Calculated properties

CaAgTiP3O12 [R3c] was studied in r²SCAN, where its gap slope with pressure equals 12.7 meV/GPa, its calculated gap slope with log volume equals -1.41 eV, its calculated least direct gap slope with log volume equals -1.41 eV, its log moment slope with log volume equals -0.24 and its hydrostatic bulk modulus equals 112 GPa.
Within r2SCAN+rVV10, Cs2TcP2 (cesium technetium phosphide) [Ibam] is found to have a states at the Fermi level per eV per atom of its element (Tc 4d) of 1.43 and a states at the Fermi level per eV per atom of its element (P 3p) of 0.52.
Within r²SCAN, TiSn3S8 (titanium tin sulfide) [R-3m] (-1% (11-20) biaxial strain) is found to have a calculated band gap of 0.81 eV.
Within r2SCAN+rVV10, MgLaRh4 [F-43m] is found to have a volume of 17.4 Å³ per atom.
Sc3GeSe2 [Immm] was studied in r²SCAN, where its resistivity at 300 K of a square wire 8 nm wide in r2SCAN, with any correction for spin-orbit coupling equals 30.0 μΩ cm, its Drude lifetime of the electrons at 300 K equals 16.0 fs, its phonon-limited resistivity at 77 K by Ziman's formula in r2SCAN, with any correction for spin-orbit coupling equals 2.28 μΩ cm, its plasma energy in r2SCAN equals 3.95 eV, its rise of the phonon-limited resistivity with temperature at 300 K in r2SCAN, with any correction for spin-orbit coupling equals 0.379 % per K and its ratio of the highest to the lowest resistivity by direction in r2SCAN, with any correction for spin-orbit coupling equals 1.22.
Within HSE, TbMnSb2 (terbium manganese antimonide) [P4/nmm] is found to have a density of states within about 0.2 eV of the Fermi level of 0.334 states/eV per atom, a spin polarisation near the Fermi level of 22.72 % and a largest spin moment on one atom of 6.164 μB.
In the lab, CuFe2O4 (phase not stated) shows a Curie temperature of 730 K. Within r²SCAN, CuFe2O4 (copper iron oxide) [P4122] is found to have a Curie temperature of 789 K, a mean field temperature of 1110 K, a Curie Weiss temperature of -1080 K, a magnon bandwidth of 225 meV, a spin wave stiffness of 2300 meV Å² and an exchange stiffness of 12 pJ/m.
Within r2SCAN+D3(BJ)-ATM, RbPdO6Br [P312] (remark: doubtful) is found to have a hole mass (harmonic mean over directions) of 5.694 m_e.
AlTe (aluminum telluride) [C2/m] was studied in r2SCAN+rVV10, where its bulk modulus equals 22 GPa.
ordered Hg0.5Zn0.5O [R-3m] (-2.4% biaxial strain in (10-10), no Poisson relaxation) was studied in HSE, where its calculated band gap equals 2.43 eV.
Within HSE06+SOC, hole transport in SnSbBS4 [P21] is found to have a Seebeck coefficient at 900 K (doping 1e+18 per cm³) of 697 μV/K, a Seebeck coefficient at 900 K (doping 1e+19 per cm³) of 499 μV/K, a Seebeck coefficient at 900 K (doping 1e+20 per cm³) of 301 μV/K and a Seebeck coefficient at 900 K (doping 1e+21 per cm³) of 108 μV/K.
Within r²SCAN, Na2RbGeF8 [P2/m] is found to have an electron mass (at 4° from [101]) of 6.2 m_e and an electron mass (at 3° from [10−1]) of 45 m_e.
Within r2SCAN+rVV10, Ca5Si2As2 [Cmce] is found to have an energy above hull of 75 meV/atom, a cohesive energy of 3.95 eV/atom and a density of 2.94 g/cm³.
ZrTl2I5Cl [I4mm] was studied in r2SCAN+rVV10, where its volume equals 38.2 Å³ per atom.
intermetallic CaCu2Zn [P63/mmc] was studied in r²SCAN, where its states at the Fermi level per eV per atom of its element (Ca 3d) equals 0.37, its states at the Fermi level per eV per atom of its element (Cu 3d) equals 0.073 and its states at the Fermi level per eV per atom of its element (Zn 3d) equals 0.009.
La6InSe5 (lanthanum indium selenide) [C2/m] was studied in r2SCAN+rVV10, where its interband ε2 (0.5 eV) equals 22, its interband ε2 (0.75 eV) equals 14, its interband ε2 (1 eV) equals 16, its interband ε2 (1.25 eV) equals 15, its interband ε2 (1.5 eV) equals 9.8 and its interband ε2 (2 eV) equals 6.0.
BiAlO3 (bismuth aluminum oxide) [Pnma] was studied in r²SCAN, where its nearest neighbours (Al–O) equals 1.92 Å and its nearest neighbours (Bi–O) equals 2.38 Å.
An isolated Cu solute atom in CrB-type VB was studied in r²SCAN (remark: it replaces V; with a chemical potential of -1.21 eV for the replaced atom), where its heat of solution from its element equals 2.12 eV.
intermetallic SrScAu2Ga2 [P-3m1] was studied in HSE, where its volume equals 21.9 Å³ per atom.
Tl3OI [P63/mmc] was studied in r2SCAN+rVV10, where its field gradient Vzz (Tl) equals -22.0 ×10²¹ V/m², its field gradient's asymmetry (Tl) equals 0.94, its field gradient Vzz (O) equals -1.00 ×10²¹ V/m², its field gradient's asymmetry (O) equals 0.00, its quadrupole coupling size (O) equals 0.618 MHz and its highest NQR line (O) equals 0.186 MHz.
Within r²SCAN, Co2Sr2As2N [C2/m] is found to have a nearest neighbours (Co–N) of 1.78 Å, a nearest neighbours (Co–As) of 2.40 Å and a nearest neighbours (Sr–N) of 2.72 Å.
RbCu3Se2 (rubidium copper selenide) [P-3m1] was studied in r2SCAN+rVV10, where its vibrational free energy (50 K) equals 23 meV/atom, its vibrational free energy (100 K) equals 15 meV/atom, its vibrational free energy (200 K) equals -12 meV/atom, its vibrational free energy (298 K) equals -51 meV/atom, its vibrational free energy (600 K) equals -214 meV/atom and its vibrational free energy (1000 K) equals -491 meV/atom.
TaPO5 [P4/nmm] was studied in HSE12s, where its calculated smallest direct gap equals 6.171 eV.
PdSb2F12 [P-1] was studied in r2SCAN+rVV10 shifted to the HSE06 gap, where its refractive index at 589 nm (at 16° from c) equals 1.52, its refractive index at 589 nm (at 31° from b) equals 1.58 and its refractive index at 589 nm (at 50° from a) equals 1.63.
TlBaVO4 [Pnma] was studied in HSE, where its electronic permittivity equals 3.91, its refractive index equals 1.98, its birefringence equals 0.060, its reflectance below the gap equals 0.108 and its electronic polarisability equals 14.4 Å³ per formula unit.
Within HSE06+D3(BJ), Sn2ZrS3Se3 [P3m1] (+1% biaxial strain in (0001), no Poisson relaxation) is found to have a calculated band gap of 1.18 eV.
Experiment gives unstrained C8H6S2 (P21/c) a volume of 11.96 Å³/atom (173 K, diffraction). Within HSE06+D3, C8H6S2 [P21/c] (-0.75% uniaxial strain along [001]) is found to have a volume of 11.9 Å³ per atom.
intermetallic Y2NiPd [P21/m] was studied in r²SCAN, where its electrons per atom (filled shells, Y 4d) equals 2.0, its band centre from the Fermi level (filled shells, Y 4d) equals -2.05 eV, its electrons per atom (filled shells, Ni 3d) equals 8.9, its band centre from the Fermi level (filled shells, Ni 3d) equals -1.74 eV, its electrons per atom (filled shells, Pd 4d) equals 9.3 and its band centre from the Fermi level (filled shells, Pd 4d) equals -3.48 eV.
Within HSE06+SOC, holes in BaAuScSe3 [P21/m] is found to have a Seebeck coefficient at 600 K (doping 1e+18 per cm³) of 541 μV/K, a Seebeck coefficient at 600 K (doping 1e+19 per cm³) of 345 μV/K, a Seebeck coefficient at 600 K (doping 1e+20 per cm³) of 166 μV/K and a Seebeck coefficient at 600 K (doping 1e+21 per cm³) of 29 μV/K.
Within r2SCAN+rVV10, AgZn2InTe4 (silver zinc indium telluride) [I-42m] is found to have a calculated band gap of 1.08 eV.
Ca3SiSe5 [P21/m] was studied in r²SCAN, where its energy of formation equals -1.66 eV per atom.
Within r2SCAN+SOC, CuMnPtS4 (copper manganese platinum sulfide) [Imma] is found to have a magnetic anisotropy constant of 0.74 MJ/m³ and a magnetic anisotropy energy of 0.56 meV per magnetic atom.